Computed values

SiO2 (silica) (I4/mcm, #140) / r2SCAN shifted to the HSE06 gap / refractive index in the long-wavelength limit: 1.38 / high-frequency dielectric constant ε_∞: 1.91 / refractive index n (λ = 589 nm): 1.39 / birefringence in the long-wavelength limit: 0.001 / birefringence at 589 nm: 0.001 / ν_d: 87 [lab value: SiO2 (phase not stated): electronic permittivity = 2.3 (from n squared); SiO2 (quartz): refractive index = 1.544 (at 589 nm, single tabulated index); SiO2 (quartz, P3121): size of the birefringence = 0.009 (approximate value)]
Ag3Se4V (Pmn21, #31) / r2SCAN+rVV10 shifted to the HSE06 gap / refractive index in the long-wavelength limit: 3.32 / high-frequency dielectric constant ε_∞: 11.0 / refractive index n (λ = 589 nm): 3.57 / birefringence in the long-wavelength limit: 0.085 / birefringence at 589 nm: 0.604 / photon energy at which the direct absorption coefficient reaches 1 μm⁻¹: 1.39 eV
cubic rubidium manganese trichloride / r2SCAN+U shifted to the HSE06 gap / refractive index in the long-wavelength limit: 1.74 / high-frequency dielectric constant ε_∞: 3.04 / refractive index n (λ = 589 nm): 1.77 / ν_d: 37 / photon energy at which the direct absorption coefficient reaches 1 μm⁻¹: 5.59 eV / calculated absorption edge offset above E_g: 0.23 eV [lab value: RbMnCl3 (hexagonal, P63/mmc): refractive index = 1.7014 (at 629 nm, along c)]
MnTe (manganese telluride) (P21/m, #11) / r2SCAN+rVV10 shifted to the HSE06 gap / refractive index in the long-wavelength limit: 2.89 / high-frequency dielectric constant ε_∞: 8.36 / refractive index n (λ = 589 nm): 3.47 / birefringence in the long-wavelength limit: 0.232 / birefringence at 589 nm: 0.501 / photon energy at which the direct absorption coefficient reaches 1 μm⁻¹: 1.88 eV [lab value: MnTe (P63/mmc): refractive index = 3.26 (at 589 nm); MnTe (hexagonal, P63/mmc): electronic permittivity = 11.5 (single crystal, 300 K, unpolarised light, Kramers-Kronig of IR reflectance)]
Ag2BaHg2O4 (P4/nbm, #125) / r2SCAN shifted to the HSE06 gap / refractive index in the long-wavelength limit: 2.34 / high-frequency dielectric constant ε_∞: 5.46 / refractive index n (λ = 589 nm): 2.51 / birefringence in the long-wavelength limit: 0.157 / birefringence at 589 nm: 0.231 / photon energy at which the direct absorption coefficient reaches 1 μm⁻¹: 2.68 eV
YSGG garnet / r2SCAN shifted to the HSE06 gap / refractive index in the long-wavelength limit: 1.90 / high-frequency dielectric constant ε_∞: 3.63 / refractive index n (λ = 589 nm): 1.93 / ν_d: 47 / photon energy at which the direct absorption coefficient reaches 1 μm⁻¹: 5.53 eV / calculated absorption edge offset above E_g: 0.02 eV [lab value: refractive index = 1.92 (garnet, at 1064 nm)]
MgMn6Nb4O18 (P3, #143) / r2SCAN+U shifted to the HSE06 gap / refractive index in the long-wavelength limit: 2.27 / high-frequency dielectric constant ε_∞: 5.16 / refractive index n (λ = 589 nm): 2.35 / birefringence in the long-wavelength limit: 0.078 / birefringence at 589 nm: 0.216 / photon energy at which the direct absorption coefficient reaches 1 μm⁻¹: 1.73 eV
SrAl2Si2O8 (C2/c) / r2SCAN shifted to the HSE06 gap / refractive index in the long-wavelength limit: 1.56 / high-frequency dielectric constant ε_∞: 2.44 / refractive index n (λ = 589 nm): 1.57 / birefringence in the long-wavelength limit: 0.016 / birefringence at 589 nm: 0.016 / ν_d: 75 [lab value: refractive index = 1.5871 (at 589 nm, greatest principal value, immersion)]
K3Sr2BiO6 (C2/m) / r2SCAN shifted to the HSE06 gap / refractive index in the long-wavelength limit: 1.85 / high-frequency dielectric constant ε_∞: 3.41 / refractive index n (λ = 589 nm): 1.91 / birefringence in the long-wavelength limit: 0.049 / birefringence at 589 nm: 0.060 / ν_d: 16
CsK2InCl4 (P2/m) / r2SCAN+rVV10 shifted to the HSE06 gap / refractive index in the long-wavelength limit: 1.72 / high-frequency dielectric constant ε_∞: 2.97 / refractive index n (λ = 589 nm): 1.77 / birefringence in the long-wavelength limit: 0.009 / birefringence at 589 nm: 0.009 / ν_d: 23
S6TiTl2Y2 (C2/m, #12) / r2SCAN+rVV10 shifted to the HSE06 gap / refractive index in the long-wavelength limit: 2.73 / high-frequency dielectric constant ε_∞: 7.43 / refractive index n (λ = 589 nm): 3.24 / birefringence in the long-wavelength limit: 0.178 / birefringence at 589 nm: 0.467 / photon energy at which the direct absorption coefficient reaches 1 μm⁻¹: 1.71 eV
LiMn2O14P4 (P1, #1) / r2SCAN+U shifted to the HSE06 gap / refractive index in the long-wavelength limit: 1.95 / high-frequency dielectric constant ε_∞: 3.81 / refractive index n (λ = 589 nm): 1.99 / birefringence in the long-wavelength limit: 0.215 / birefringence at 589 nm: 0.685 / photon energy at which the direct absorption coefficient reaches 1 μm⁻¹: 1.68 eV